Calculated properties

Sr2PO3N (Pnma, no. 62), N self-interstitial / r2SCAN with HSE06 band edges / transition level above valence band (0/-1) 2.84 eV / transition level below conduction band (0/-1) 2.41 eV
HfIr2Zn (Fm-3m, no. 225), Ga-for-Zn substitution, 1 in 8 / rev-vdW-DF2 (remark: doubtful) / density of states within about 0.4 eV of the Fermi level 0.425 states/eV per atom
NiPt2Sn4 (R-3m) / r2SCAN (remark: metallic, and in good metals electrons carry most of the heat) / bulk over shear modulus 2.73 / longitudinal sound speed 4.06 km/s / transverse sound speed 2.01 km/s / mean sound speed 2.26 km/s / Debye temperature 246 K / minimum lattice thermal conductivity 0.60 W/(m K)
Cu host with Rh solute at T = 600 K / r2SCAN / free energy of segregation to grain boundaries -0.129 eV / segregation energy at the deepest site -0.247 eV / volume added per dissolved atom 2.98 Å³
LaPdHg (P-62m, no. 189) / PBEsol with spin–orbit coupling / resistivity rise at 300 K 0.34 % per K / resistivity at 77 K 11 μΩ cm / resistivity of 8nm wire along best of three axes at 300 K 40 μΩ cm / current weighted mean free path at 300 K 4.0 nm / Drude lifetime at 300 K 9.1 fs / electronic thermal conductivity by Wiedemann Franz at 300 K 14 W/(m K)
ordered Mg1.5Zn0.5ScAu (P-4m2, no. 115) / OFR2 (remark: doubtful: it includes the strain energy of another functional's geometry) / formation energy -0.48 eV/atom
Na3Tb2DyS6 (C2/m, no. 12) / r2SCAN / electron effective mass 0.54 m_e
TiV2O4 (Imma, no. 74) / r2SCAN+U / volume 11.1 Å³/atom
stannite-type Cu2HgSnSe4, at 300 K / r2SCAN / frequency below which heat is carried (50%) 20 cm-1 / frequency below which heat is carried (90%) 83 cm-1
La3Co2Ge4 (C2/m) / r2SCAN / volume 21.6 Å³/atom
WC-type WN, +1% biaxial strain in the (10-10) plane / r2SCAN / volume 10.3 Å³/atom [expt.: unstrained WN (P-6m2): volume = 10.23 Å³/atom (diffraction)]
Pd2ZnIn2(100) (P4/mbm, no. 127), 3.4 Å film / r2SCAN / mean distance to the nearest neighbour 2.551 Å / distance between the film's outermost nuclei 2.440 Å / shortest distance between two atoms 2.435 Å
AlSiCN (Pmm2), (100) surface / r2SCAN+rVV10 / surface ionization energy 4.35 eV
Ga3AlN4 (Cm), N on Ga's site, site 2a at 0 0 0 / HSE06 / transition level above valence band (+2/+1) 0.73 eV / transition level below conduction band (+2/+1) 3.00 eV / transition level above valence band (+1/0) 1.85 eV / transition level below conduction band (+1/0) 1.88 eV / transition level above valence band (0/-1) 2.63 eV / transition level below conduction band (0/-1) 1.10 eV
SrZn6Al4 (P-6m2, no. 187) / r2SCAN / electrons per atom (filled shells, Zn 3d) 10 / band centre from the Fermi level (filled shells, Zn 3d) -7.84 eV / electrons per atom (filled shells, Al 3p) 3.2 / band centre from the Fermi level (filled shells, Al 3p) -3.42 eV
Cu3PSSe3 (Cm, no. 8), Cl-for-Se substitution (site 1 of 2), 1 in 12 / r2SCAN / lattice constant a 7.778 Å / lattice constant b 7.627 Å / lattice constant c 6.495 Å / mean distance from the doped site to its 4 nearest neighbours 2.522 Å / change in volume per atom 0.854 %
Li5NbO5 (C2/c, no. 15), electrons as charge carriers / r2SCAN with spin–orbit coupling / highest power factor over relaxation time (300 K) 3.4 ×10¹⁰ W/(m K² s) / highest power factor over relaxation time (600 K) 8.9 ×10¹⁰ W/(m K² s) / highest power factor over relaxation time (900 K) 14 ×10¹⁰ W/(m K² s)
SrAg2SiSeS3 (P1, no. 1) / r2SCAN / energy above hull 16 meV/atom / cohesive energy 3.93 eV/atom / density 4.61 g/cm³
Ba4AgZn (P4/mmm, no. 123) / r2SCAN+rVV10 / log moment slope with log volume 2.80 / hydrostatic bulk modulus 15.8 GPa
Sr2MnCrO6 (Fm-3m, no. 225) / r2SCAN+U / interband ε2 (0.5 eV) 7.9 / interband ε2 (0.75 eV) 1.5 / interband ε2 (1 eV) 0.57 / interband ε2 (1.25 eV) 0.98 / interband ε2 (1.5 eV) 0.96 / interband ε2 (2 eV) 3.2
BaNiIrAs2 (I-4m2, no. 119) / r2SCAN / log moment slope with log volume 2.29 / hydrostatic bulk modulus 78.9 GPa
chalcopyrite BeGeAs2, Be-on-Ge antisite defect, in the growth that favours it most / r2SCAN with HSE06 band edges (remark: further charges may be stable) / formation energy with Fermi level at valence band top (charge 0) 1.27 eV / formation energy with Fermi level at valence band top (charge -1) 1.31 eV / formation energy with Fermi level at valence band top (charge -2) 1.45 eV
B2 MgAg (Pm-3m, no. 221) / r2SCAN / nearest neighbours (Mg–Ag) 2.86 Å
bcc Ta(211), top layer half a layer of Ta, then Ta / r2SCAN / outer atoms move out from slab middle (Ta) -0.27 Å